First-principles data

## Tl-Pb compound Tl₃Pb₄ (I4/mmm)
r²SCAN results
L* value: 88
redness (a*): -1
b* coordinate in CIELAB colour space: -1
C* value in CIELAB color space: 1

## NaCuTeSe₃ (P2₁/m)
r²SCAN+rVV10 results
L* value: 74
redness (a*): -1
b* coordinate in CIELAB colour space: 1
C* value in CIELAB color space: 1

## TaAg5Pt3 (Imm2)
TM results
remark: doubtful: the cell and its end members may not have kept one structure
alloy formation enthalpy from the I4/mmm parent compounds TaPt₈ and TaAg₈: -73.17 meV atom⁻¹

## RbNa₂VS₄ (rubidium sodium vanadium sulfide) (I-42m)
r²SCAN+rVV10 results
energy above hull (E_hull): 37 meV atom⁻¹
energy of cohesion: 3.80 eV per atom
density: 2.46 g cm⁻³

## Ca₄InGe₃ (calcium indium germanide) (Pmm2)
r²SCAN results
Ge 4p orbital occupancy per atom: 3.6
occupied Ge 4p band center relative to the Fermi level: -2.30 eV

## CaPdGe3 (P2/m)
r²SCAN results
abs(CQ) for Pd: 106 MHz
highest pure quadrupole resonance frequency of palladium: 31.7 MHz

## Rh-Co-Sn compound Rh₂CoSn (I4/mmm)
r²SCAN results
net magnetic moment μ: 0.69 μ_B/atom
experiment: saturation moment per atom 0.61 μB

## Mn-Fe-Co-Ni compound Mn₃FeCo₂Ni₆ (Pmm2), +2% biaxial strain in the (001) plane, other dimensions held
HISS results
calculated bandgap energy: 0.00 eV

## Cs₂NaMnH₆ (cesium sodium manganese hydride) (P-3m1)
PBEsol results
bulk modulus B: 12 GPa

## Ti-Ni-Ir-Ga compound TiNiIrGa (F-43m)
r²SCAN shifted to the HSE06 gap results
long-wavelength limit of the optical refractive index n∞: 5.98
high-frequency dielectric constant: 35.7
refractive index n (λ = 589 nm): 1.79
direct optical absorption onset E_onset at 1 μm⁻¹: 1.24 eV
calculated blueshift of the absorption onset from the bandgap: 0.18 eV
direct optical absorption onset E_onset at 10 μm⁻¹: 1.27 eV

## B2 ScAl, isolated Si impurity
r²SCAN results
remark: it replaces Al; with a chemical potential of -0.76 eV for the replaced atom
solution enthalpy referenced to the pure solute element: -0.68 eV

## Nb₂P₅ (niobium phosphide) (Pnma)
r²SCAN results
⟨q_Bader⟩(Nb): 1.42 e
⟨q_Bader⟩(P): -0.57 e

## orthorhombic Ta₃N₅
r²SCAN results
hole effective mass along the c axis: 0.49 m_0
hole mass along the b-axis: 0.68 m_0
hole effective mass along a: 0.77 m_0

## Ag₂CdSiSe₃S (Cm)
r²SCAN+rVV10 results
splitting of the top two valence bands: 0.40 eV

## RuPtGe₂Si₂ (R-3m)
MVS results
DOS within ~0.2 eV of EF: 0.386 states/eV per atom

## Ca-Pt-Ag compound Ca₆PtAg₅ (Cmmm)
r²SCAN results
ρλ along the worst axis: 11.6 ×10⁻¹⁶ Ω m²

## Ti3Co2In (P4/mmm)
r²SCAN results
DOS at EF: 0.51 per eV per atom

## HoFe2Al (Pmma)
r²SCAN results
enthalpy of formation: -0.25 eV per atom

## C₆H₆N₄O₂ (P-1)
r²SCAN+rVV10 results
hole mass mh at 9 degrees from [110]: 3.1 m_0
hole mass mh at 19 degrees from [1−11]: 14 m_0

## amorphous Zr60Co15Mo13Al12
r²SCAN results
remark: a learned potential made the glass
density: 6.807 g cm⁻³
mean coordination number: 12.323
average distance between bonded atoms: 3.023 angstrom
energy of formation: -0.062 eV per atom

## Li-Zn-Ag compound Li₃ZnAg₃ (Amm2)
r²SCAN results
enthalpy of formation: -0.17 eV per atom

## Mg-In-Ga compound Mg₄In₃Ga (P4/mmm)
PBEsol results
enthalpy of formation: -0.13 eV per atom

## Re(0001) [P6₃/mmc] on top of SnO₂(101) [P4₂/mnm]
r²SCAN+rVV10 results
remark: this method failed a lab check: work of separation
ideal work of separation: 3.22 J/m²

## Li₄MnPu₃Se₈ (lithium manganese plutonium selenide) (R-3m)
r²SCAN results
spin polarization P of the electric current: 100 %

## P_Ge or P_Si at the SiO₂/Si₀.₇₅Ge₀.₂₅(001) interface, 0.83×10¹⁴ per cm²
r²SCAN results
remark: a nearly equal site gives another shift; an idealized interface; this method failed its lab check
segregation energy E_seg from the Si₀.₇₅Ge₀.₂₅ interior: -0.16 eV

## Cs₂Ba₂NpO₆ (cesium barium neptunium oxide) (C2/m), Mössbauer signal from 237Np nuclei
r²SCAN results
isomeric shift of Np referred to NpAl₂: -59 mm/s

## C₁₀H₉BrO₂ (P-1)
r²SCAN+rVV10 results
Vzz at the Br nucleus: 73.3 ×10²¹ V/m²
electric field gradient asymmetry η at the bromine nucleus: 0.04
abs(CQ) for Br: 547 MHz
highest pure quadrupole resonance frequency of bromine: 274 MHz

## Ti-Mn-Pt-Ga compound TiMnPt₂Ga₂ (P-3m1)
r²SCAN results
mean Bader basin volume V_Bader of Ti: 10.3 Å3
mean Bader basin volume V_Bader of Mn: 11.5 Å3
mean Bader basin volume V_Bader of Pt: 21.9 Å3
mean Bader basin volume V_Bader of Ga: 12.5 Å3

## Ba2Co(BO3)2 (C2/m)
r²SCAN+U results
bulk/shear modulus ratio: 2.36
vl: 4.66 km s⁻¹
transverse acoustic velocity: 2.42 km s⁻¹
average elastic wave velocity vm: 2.71 km s⁻¹
θD: 340 K
minimum phonon thermal conductivity: 0.94 W m-1 K-1

## C₃H₉F₆N₃O₂V₂ (P222₁)
HSE06 results
magnitude of the largest V magnetic moment within atomic spheres: 0.72 μB
magnitude of the largest O magnetic moment within atomic spheres: 0.11 μB

## Hf₂O(AsO₄)₂ (C2/m)
r²SCAN results
volume per atom: 14.0 Å^3/atom

## Y-Au-Zn compound YAuZn₁₁ (C2/m)
r²SCAN results
enthalpy of formation: -0.24 eV per atom